Computed values

When AuGdLa (space group No. 107) is calculated with r2SCAN meta-GGA, the volume is 28.8 Å³/atom.

When AlNiRuTa (space group No. 99) is calculated with GGA-PBEsol, the min. optical phonon freq. at Γ (imag. as negative) is 134.1 1/cm.

When CuHf<sub>2</sub> (space group No. 140) is calculated with r2SCAN with the coupling to phonons, the r2SCAN Sommerfeld coefficient is 19.27 mJ/(mol K²).

When SbSiTe3 (space group R-3) is calculated with r2SCAN+D4 with independent particles and r2SCAN+D4's gap, where absorption reaches 1 per μm, the photon energy at which the absorption coefficient reaches 1 μm⁻¹ is 1.06 eV.

We ran DFT-LDA on Ba substituting for Sr in SrAg2AlSb (space group I4mm) (1 in 5) and found that its density of states within about 0.4 eV of the Fermi energy is 0.297 states/eV per atom.

When CaCrO<sub>3</sub> (space group No. 62) (double counting: following, kelvin: 600) is calculated with PBEsol+DMFT at 600 K, paramagnetic, the paramagnetic DFT+DMFT gap is 0.0 eV, the DFT+DMFT mass enhancement factor is 3.4, the electronic specific heat coefficient γ per formula unit from dynamical mean-field theory is 35.9 mJ/(mol K²), the maximum single-axis long-lived local moment of the paramagnetic phase from DMFT is 1.7 μ_B and the largest equal-time local moment ⟨m_z²⟩^(1/2) from dynamical mean-field theory (DMFT) is 2.28 μ_B.

When chromium diiodide (CrI<sub>2</sub>) (space group No. 149) is calculated with r2SCAN+rVV10, the volume is 31.8 Å³/atom. In experiments on CrI2 (Cmc21), the volume is 33.43 Å³/atom (diffraction).

When AlSi<sub>2</sub>Yb<sub>2</sub> (space group No. 71) is calculated with r2SCAN meta-GGA, the magnetic moment per atom is 0.00 μB per atom.

We ran r2SCAN+rVV10 on InKO<sub>2</sub> (space group No. 166) and found that its calculated density is 5.40 g/cc, its energy relative to competing phases is -136 meV per atom and its E<sub>coh</sub> is 4.20 eV/atom.

When thallium(I) tellurite (Tl<sub>2</sub>TeO<sub>3</sub>) (space group No. 164) is calculated with r2SCAN meta-GGA, the magnetic moment per atom is 0.00 μB per atom.

We ran r2SCAN+rVV10 on LiRaBr3 (space group Pm-3m) and found that its magnetic moment per atom is 0.00 μB per atom.

We ran r2SCAN meta-GGA on BrI<sub>3</sub>Mn<sub>4</sub>O<sub>2</sub> (space group No. 38) and found that its magnetic moment per atom is 0.00 μB per atom.

We ran r2SCAN meta-GGA on Nb3Ni2Rh4B6 (space group P1) and found that its calculated density is 9.01 g/cc, its energy relative to competing phases is 53 meV per atom, its E<sub>coh</sub> is 6.39 eV/atom and its electronic DOS g(E<sub>F</sub>) is 0.23 per eV per atom.

We ran r2SCAN meta-GGA on bismuth trichloride (BiCl<sub>3</sub>) (space group No. 176) and found that its E<sub>form</sub> is -1.12 eV/atom. When BiCl3 (phase not stated) is measured, the formation enthalpy is -379.1 kJ/mol (298 K).

We ran GGA-PBEsol on ordered BeSe<sub>0.625</sub>S<sub>0.375</sub> (space group No. 119) and found that its calculated density is 3.685 g/cc, its mean nearest-neighbor separation is 2.145 Å, its unit-cell edge length a is 7.107 Å, its unit cell dimension c is 10.05 Å, its mean Se–neighbor distance (4 nearest neighbors) is 2.206 Å and its mean S–neighbor distance (4 nearest neighbors) is 2.127 Å.

We ran PBE+D3(BJ) on MoSe<sub>2</sub>Te<sub>2</sub>W (space group No. 11) (+2.25% uniaxial strain along [100]) and found that its density of states within about 0.4 eV of the Fermi energy is 0.337 states/eV per atom, its strain-induced change in total energy is 4.946 meV per atom and its longitudinal stress in uniaxial tension (+) or compression (−) is 2.996 GPa.

When cubic perovskite lithium strontium hydride is calculated with r2SCAN meta-GGA, the pressure coefficient of the highest zone-center phonon frequency is 21.01 cm⁻¹ per GPa, the Grüneisen constant of the highest-wavenumber vibration at the Brillouin zone centre is 0.85, the min. mode Gruneisen parameter at Γ (wavenumbers over 50 cm⁻¹) is 0.85 and the bulk modulus B under hydrostatic conditions is 44 GPa.

When Cs<sub>13</sub>Fe<sub>4</sub>O<sub>17</sub> (space group No. 1) is calculated with r2SCAN+U, the volume is 23.6 Å³/atom.

When calcium monoaluminate (CaAl<sub>2</sub>O<sub>4</sub>) (space group No. 160) is calculated with r2SCAN meta-GGA, the E<sub>form</sub> is -3.16 eV/atom. In experiments on CaAl2O4 (P21/c), the formation enthalpy is -2326.3 kJ/mol (298.15 K).

We ran r2SCAN+rVV10 on I<sub>5</sub>SbSr<sub>2</sub>Te (space group No. 12) and found that its volume is 42.5 Å³/atom.

We ran r2SCAN+rVV10 on calcium silicon nitride (CaSiN<sub>2</sub>) (space group No. 9) and found that its volume is 12.1 Å³/atom. Experiment gives CaSiN2 (Pbca) a volume of 12.11 Å³/atom (150 K, diffraction).

We ran r2SCAN+rVV10 on Rb2LiAgPo2 (space group P-4m2) and found that its magnetic moment per atom is 0.00 μB per atom.

When KNiO<sub>3</sub> (space group No. 194) is calculated with r2SCAN+U, the calculated density is 3.52 g/cc and the electronic DOS g(E<sub>F</sub>) is 0.81 per eV per atom.

When Cd-doped GaSe (10^17.45 cm⁻³) grown at 750 °C with an anion share of 1 is calculated with HSE06 defect energies in mass action, the common logarithm of the number of holes per cubic centimeter is 16.06 and the base-10 logarithm of the compensating charge per cubic centimeter is 14.64.

When BRuU (space group No. 62) is calculated with r2SCAN meta-GGA (remark: the magnetic order is undecided), the magnetic moment per atom is 0.58 μB per atom.

When NbMo (space group P21/m) is calculated with GGA-PBEsol, the mean bond length between the Nb site and its 14 nearest neighbours is 2.953 Å.

We ran GGA-PBEsol on ordered Ti<sub>0.5</sub>Zr<sub>0.5</sub>Ni (space group No. 225) (remark: without LO-TO splitting) and found that its highest Γ-point phonon frequency is 229 1/cm.

We ran PET-OMat-S (machine-learned potential) on Al<sub>6</sub>NP<sub>5</sub> (space group No. 157) and found that its average lattice thermal conductivity at 300 K is 46.60 W/m·K, its lattice thermal conductivity perpendicular to the c axis at 300 K is 46.65 W/m·K, its c-axis lattice thermal conductivity at 300 K is 46.49 W/m·K and its mean κ<sub>lat</sub> of the monoisotopic crystal at T = 300 K is 46.60 W/m·K.

When cadmium germanium diphosphide chalcopyrite is calculated with r2SCAN+D4, the E<sub>form</sub> is -0.17 eV/atom. In the lab, it shows a formation enthalpy of -97.2 kJ/mol.

When BSb (space group F-43m) is calculated with GGA-PBEsol, the calculated energy band gap is 0.66 eV.

When AlB2-type zirconium boride (space group No. 191) is calculated with GGA-PBE, the volume is 10.2 Å³/atom. Experiment gives it a volume of 10.18 Å³/atom (diffraction).

We ran r2SCAN+rVV10 on I<sub>3</sub>KY (space group No. 182) and found that its volume is 43.8 Å³/atom.